Simulation summary

formula	space group	case	method	remark	result	measured
Ba3GaO	Pm-3m, #221	-	r²SCAN+rVV10	-	interband part of Im ε(ω) at a photon energy of 0.5 eV 23; interband part of Im ε(ω) at a photon energy of 0.75 eV 10; interband part of Im ε(ω) at a photon energy of 1 eV 10; interband part of Im ε(ω) at a photon energy of 1.25 eV 9.9; interband part of Im ε(ω) at a photon energy of 1.5 eV 9.9; interband part of Im ε(ω) at a photon energy of 2 eV 9.4	-
Pt3Pd2	P-3m1, #164	-	AM05	-	electronic DOS in a window of about ±0.2 eV centered on the Fermi energy 1.862 states/eV per atom	-
Mg15Ti2O14NF4	Pm, #6	-	DFT (r2SCAN)	-	reflectance difference between polarizations at 555 nm 15 points	-
Y3PdAl3Si2	P-62m, #189	-	hybrid DFT (HSE06)	-	minimum optical phonon frequency ω_min at the Γ point (imaginary modes negative) 121.5 1/cm	-
LaAu2GaAl4	P4/nmm, #129	-	DFT (r2SCAN)	-	(ρλ)_max (worst transport axis) 43.7 ×10⁻¹⁶ Ω m²	-
C12H14Br2N2Zn	C2/c, #15	-	r²SCAN+rVV10	-	avg. Bader vol. (N) 12.8 Å³; avg. Bader vol. (H) 6.0 Å³; avg. Bader vol. (Zn) 12.5 Å³; avg. Bader vol. (C) 11.2 Å³; avg. Bader vol. (Br) 39.0 Å³	-
TaNiRuRh	Pmmm	-	DFT (r2SCAN)	-	interband part of Im ε(ω) at a photon energy of 0.5 eV 44; interband part of Im ε(ω) at a photon energy of 0.75 eV 38; interband part of Im ε(ω) at a photon energy of 1 eV 40; interband part of Im ε(ω) at a photon energy of 1.25 eV 34; interband part of Im ε(ω) at a photon energy of 1.5 eV 35; interband part of Im ε(ω) at a photon energy of 2 eV 39	-
substitutional Al on the Si site at the PdSi(001)/Si(111) interface	-	1.3×10¹⁴ atoms/cm²	hybrid DFT (HSE06)	an idealized interface; the same calculation in r2SCAN failed its lab check	energy change on moving the impurity from bulk silicon to the interface -2.23 eV; interface segregation energy with respect to a bulk-like site in PdSi -0.12 eV; impurity energy in bulk PdSi relative to bulk silicon -2.11 eV; dopant-induced shift of the electron Schottky barrier 0.04 eV	-
Ca2RhSn8	P4/mmm, #123	-	DFT (r2SCAN)	-	interband part of Im ε(ω) at a photon energy of 0.5 eV 121; interband part of Im ε(ω) at a photon energy of 0.75 eV 107; interband part of Im ε(ω) at a photon energy of 1 eV 86; interband part of Im ε(ω) at a photon energy of 1.25 eV 63; interband part of Im ε(ω) at a photon energy of 1.5 eV 42; interband part of Im ε(ω) at a photon energy of 2 eV 26	-
SrNb8O14	Pbam, #55	n-type conduction	HSE06 + spin-orbit coupling	-	max. power factor/τ (T = 300 K) 5.7 ×10¹⁰ W/(m K² s); max. power factor/τ (T = 600 K) 14 ×10¹⁰ W/(m K² s); max. power factor/τ (T = 900 K) 22 ×10¹⁰ W/(m K² s)	-
szomolnokite (FeSO4·H2O)	C2/c, #15	-	DFT (r2SCAN)	-	lattice parameter a 6.981 Å; length of lattice vector b 7.641 Å; lattice parameter c 7.601 Å; β 115.93 degrees	a = 7.086, b = 7.554, c = 7.78 Å (monoclinic kieserite type (alpha), single crystal, 293 K, C2/c setting, single-crystal XRD, on the paper's own axes)
Ga4SbAs3	P-43m, #215	temp. 300 K	r²SCAN+rVV10	-	cutoff frequency for 50% of the phonon heat transport 51 1/cm; cutoff frequency for 90% of the phonon heat transport 118 1/cm	-
HfZrO4	Pc, #7	La_Zr–Y_Hf, atomically ordered alloy	hybrid DFT (HSE06)	-	pairing energy (isolated defects minus complex) for Fermi level in the middle of the gap -0.10 eV; pairing energy (isolated defects minus complex) for Fermi level at the conduction band minimum -0.10 eV; pairing energy (isolated defects minus complex) for neutral defects 0.71 eV	-
scheelite-type AgTcO4	-	-	DFT (r2SCAN)	-	bulk modulus 50 GPa	-
Ta2Os3IrAl2	Pn-3m	(110) surface	DFT (r2SCAN)	-	E_surf 2.38 J m-2	-
Ru2ZrSi	Fm-3m, #225	n-type conduction	HSE06 + spin-orbit coupling	-	Seebeck coefficient S at T = 900 K and doping concentration 1e+18 cm⁻³ -63 μV/K; Seebeck coefficient S at T = 900 K and doping concentration 1e+19 cm⁻³ -582 μV/K; Seebeck coefficient S at T = 900 K and doping concentration 1e+20 cm⁻³ -409 μV/K; Seebeck coefficient S at T = 900 K and doping concentration 1e+21 cm⁻³ -215 μV/K	-